Calculated properties

HSE gives F₅O₇V₄ (space group P1) a max. abs. magnetic moment per V atom (within atomic spheres) of 0.72 μ_B and a max. abs. magnetic moment per O atom (within atomic spheres) of 0.11 μ_B.

r²SCAN+rVV10 predicts that P63/mmc Ti3Al(0001) on Fm-3m ZrO2(111) has a shortest nearest-neighbour distance across the interface of 1.93 angstrom and a potential step due to the interface dipole of 0.855 eV.

r²SCAN+U gives AgCu₄O₁₂P₃ (space group C2/c) a 4d orbital population per Ag atom (occupied states) of 10, an occupied Ag 4d band centre relative to the VBM of -1.00 eV, a 3d orbital population per Cu atom (occupied states) of 9.2, an occupied Cu 3d band centre relative to the VBM of -3.87 eV, a 3p orbital population per P atom (occupied states) of 1.1 and an occupied P 3p band centre relative to the VBM of -6.00 eV.

r²SCAN+SOC predicts that AgP2 (space group P21/c) (remark: The undoped crystal's own electrons and holes change the coefficient by 10 μV/K or more up to 10¹⁸ per cm³ at 900 K, and the second set's often at heavier doping and lower temperature too. Those values hang on the gap, and on giving electrons and holes the same relaxation time. r2SCAN usually makes a gap too narrow. HSE06 gives these bands a gap of 1.23 eV) has a Seebeck coefficient along the maximum-conductivity direction at zero doping and T = 600 K of 225 μV K⁻¹, a Seebeck coefficient along the maximum-conductivity direction at zero doping and T = 900 K of 160 μV K⁻¹, an intrinsic thermopower along the second most conductive direction at 600 K of 134 μV K⁻¹, an intrinsic thermopower along the second most conductive direction at 900 K of 86 μV K⁻¹, an undoped Seebeck coefficient along the third-best conducting direction at 600 K of -322 μV K⁻¹ and an undoped Seebeck coefficient along the third-best conducting direction at 900 K of -124 μV K⁻¹.

r²SCAN gives Ag₂AuPt (space group C2/m) a PDOS(E_F) of platinum 5d orbitals per eV per atom of Pt of 0.46, a PDOS(E_F) of silver 4d orbitals per eV per atom of Ag of 0.043 and a PDOS(E_F) of gold 5d orbitals per eV per atom of Au of 0.16.

HSE predicts that Hg₅Se₃Te₄Zn₂ (space group R3m) has a computed energy gap of 0.0 eV.

r²SCAN+rVV10 with HSE06 band edges predicts that Pm3̄m Ca₃PN (110) on top of R3̄m thallium antimony telluride (101̄4) has a valence-band edge of Ca₃PN above that of TlSbTe₂ of 0.48 eV.

r²SCAN gives Ag₅La₂Y (space group I4/mmm) a product of resistivity and electron mean free path along the least favourable axis of 21.9 ×10⁻¹⁶ Ω m².

r²SCAN gives Sc3RuCoAl2Ga2 (space group Pm) a mean nearest-neighbour (NN) distance of gallium for a coordination number of 4 of 2.680 angstrom and a mean nearest-neighbour (NN) distance of aluminum for a coordination number of 4 of 2.614 angstrom.

r²SCAN+rVV10 predicts that AgKPuS₃ (space group P2₁/m) has an energy offset ΔE to the next same-spin valence band of 0.11 eV.

r²SCAN+rVV10 gives Br₂IrTh₂ (space group R3̄m) a Bader partial charge averaged over Th sites of 1.88 e, a Bader partial charge averaged over Ir sites of -2.33 e and a Bader partial charge averaged over Br sites of -0.72 e.

HSE06+SOC predicts that p-type conduction in NbO₆SnTa (space group Cm) has a peak relaxation-time-normalized power factor at 300 K of 13 ×10¹⁰ W/(m K² s), a peak relaxation-time-normalized power factor at 600 K of 25 ×10¹⁰ W/(m K² s) and a peak relaxation-time-normalized power factor at 900 K of 33 ×10¹⁰ W/(m K² s).

HSE06+SOC predicts that p-type conduction in norsethite barium magnesium carbonate (space group R3̄c) has a thermoelectric power (TEP) at 600 K with doping of 1e+18 per cubic centimetre of 716 μV K⁻¹, a thermoelectric power (TEP) at 600 K with doping of 1e+19 per cubic centimetre of 518 μV K⁻¹, a thermoelectric power (TEP) at 600 K with doping of 1e+20 per cubic centimetre of 322 μV K⁻¹ and a thermoelectric power (TEP) at 600 K with doping of 1e+21 per cubic centimetre of 144 μV K⁻¹.

PET-MAD-S 1.6 (machine-learned potential) gives Ag₂CaGa₄Y (space group Amm2) (-4.5% uniaxial deformation along [100], cell otherwise fixed) a strain energy per atom of 17.00 meV/atom and a uniaxial stress (tension positive) of -6.448 GPa.

r²SCAN predicts that Ge₂K₂O₇Zr (space group C2/c) has a cell volume per atom of 14 Å³ per atom. Experimentally, it has a volume of 14.42 Å³/atom (diffraction).

r²SCAN with HSE06 band edges gives an oxygen dopant on a fluorine site (O_F) in barium hexafluorotitanate (space group R3̄m) a ZPL energy for hole capture by the -1 charge state of 3.48 eV, a lattice relaxation energy for hole capture by the -1 charge state of 1.80 eV, an average vibrational quantum for hole capture by a center of charge -1 of 70 meV, a HR factor S, lower limit (h⁺ capture, charge state -1) of 25.9, a classical activation energy for non-radiative capture of a hole by the defect with charge -1 of 0.39 eV and an emission maximum assuming radiative hole capture by a center of charge -1 of 1.68 eV.